Simulation summary

DD-RSH-CAM run on ZrTi2O6 (space group Cm), at 10 GPa finished: calculated Eg = 6.03 eV
DFT-r2SCAN run on NbAs (space group I41md), +2.25% shear strain between [100] and [001] finished: calculated Eg = 0.00 eV [observed: unstrained NbAs (I41md): band gap 0 eV (metallic, no gap)]
DFT-HSE06 run on CsSrMn2Cl8 (space group P-3) finished: calculated Eg = 0.00 eV
sX-LDA run on Al3N2As (space group P63mc), on the lattice of Ga3N2As finished: calculated Eg = 0.00 eV
DFT-HSE06 run on CaCo2P2 (space group I4/mmm) finished: calculated Eg = 0.00 eV
DFT-HSE06 run on Sc2GeI2 (space group R-3m) finished: calculated Eg = 0.41 eV
DSH+SOC run on zinc-blende BeSe (space group F-43m) finished: calculated Eg = 3.82 eV [observed: band gap 4.2 eV]
RS-DDH+SOC run on AgTaCl6 (space group R-3), biaxial ε∥ = -0.75%, (0001) plane finished: calculated Eg = 4.03 eV
DFT-PBEsol run on VSnPtS6 (space group Cm), sheet, 1 layer finished: calculated Eg = 0.18 eV
DFT-HSE06 run on MgMnCo2 (space group P4/mmm), -2.25% biaxial strain in the (001) plane, other dimensions held (remark: doubtful: it relaxed to a cell whose proportions differ from the given one's by over 8%) finished: calculated Eg = 0.00 eV
DFT-HSE06 run on Fe3Co2Pt3 (space group Immm) finished: calculated Eg = 0.00 eV
DFT-HSE06 run on CuIn2PS2 (space group I-4m2) finished: calculated Eg = 0.91 eV
DFT-HSE06 run on TiPd7 (1 0 0) surface (space group I4/mmm), d_slab = 7.7 Å finished: calculated Eg = 0.00 eV
r2SCAN+rVV10 run on Pb2CdI6 (space group P-31m), under 3 GPa finished: calculated Eg = 2.06 eV
r2SCAN+U run on NaPu(PO4)2 (space group C2/m) finished: calculated Eg = 0.95 eV
SOGGA run on SrCuBi (11-20) surface (space group R3m), d_slab = 9.1 Å (remark: doubtful: the gap is so narrow that the bands may be crossed or inverted) finished: calculated Eg = 0.12 eV
DFT-HSE06 run on IrCuHgGa (space group I-4m2) finished: calculated Eg = 0.00 eV
DFT-HSE06 run on Al5P4As (space group I-4m2), -3.6% uniaxial strain along [100] finished: calculated Eg = 1.83 eV
DFT-HSE06 run on VCrCoGa (space group F-43m) finished: calculated Eg = 0.00 eV
HSE12 run on Ba2Au5Ga (1 0 0) surface (space group I4mm), d_slab = 13.0 Å finished: calculated Eg = 0.00 eV
DFT-PBEsol run on BaCuTeO6 (11-20) surface (space group P312), d_slab = 7.7 Å finished: calculated Eg = 0.00 eV
HISS run on ZrNb2WP4 (space group Pmm2), on the lattice of TaNb2WP4 finished: calculated Eg = 0.00 eV
DFT-HSE06 run on AgSi2As3 (space group Imm2) finished: calculated Eg = 0.08 eV
DFT-HSE06 run on Hf2TiSiO8 (space group Cmm2), biaxial ε∥ = -1%, (001) plane finished: calculated Eg = 3.79 eV